Calculated properties

Within r2SCAN+rVV10, cubic Cs2LiFe(CN)6 in No. 225 is found to have a mass density of 2.83 g cm⁻³, a decomposition energy ΔEd (compound minus competing phases) of 132 meV per atom and a cohesive energy of 5.41 eV atom⁻¹.

monoclinic Cr2Ta4O13 in No. 12 was studied in GGA-PBE, where its maximum atomic magnetic moment μ_max equals 2.26 μB, its magnetisation μ0M equals 0.00 T and its energetic preference for ferromagnetism over the lowest-lying alternative ordering equals -3 meV per magnetic atom.

tetragonal Ba2CuOsO6 in No. 139 was studied in r²SCAN, where its magnetisation μ0M equals 0.23 T, its absolute value of the spin polarization at EF equals 69 % and its energetic preference for ferromagnetism over the lowest-lying alternative ordering equals 5 meV per magnetic atom.

Within r2SCAN, from the optical spectrum, orthorhombic Li6NiZn2Ge3 in No. 44 is found to have a Drude plasma frequency of 4.94 eV.

Within r²SCAN, tetragonal BaCu2Sn2 in No. 139 is found to have a V/N of 24 A^3/atom.

In the lab, CdS (P63mc) shows a hole mass of 0.8 m_e (300 K). Within TASK, wurtzite cadmium sulfide is found to have a directional harmonic mean hole mass ⟨1/mh*⟩⁻¹ of 0.479 mₑ.

cubic Ga4SbN3 in No. 215 was studied in GGA-PBEsol, where its mass density equals 6.139 g cm⁻³, its average nearest-neighbor distance equals 2.102 Å, its a equals 4.929 Å, its average distance between Sb and its 4 nearest neighbours equals 2.424 Å and its average distance between N and its 4 nearest neighbours equals 2.056 Å.

VCuO4 in Imma (+1% uniaxial strain along [001]) was studied in LDA, where its V/N equals 10 A^3/atom.

Experimentally, YP (Fm-3m) has a volume of 22.57 Å³/atom (diffraction). cubic yttrium phosphide (YP) in No. 225 was studied in GGA-PBEsol, where its V/N equals 22 A^3/atom.

orthorhombic Ba5H2O2I4 in No. 63 (gap: G0W0, wavelength: 355, thickness: 500) was studied in G₀W₀@r2SCAN, where its one-shot GW gap Eg to which the spectrum is adjusted equals 5.66 eV.

trigonal lanthanum lutetium oxide (LaLuO3) in No. 156 was studied in r²SCAN, where its heat of formation equals -3.7 eV atom⁻¹.

A 2D form of monoclinic HfTiSe4 in No. 12 (3L) was studied in rVV10, where its cleaving energy equals 0.4 J m-2.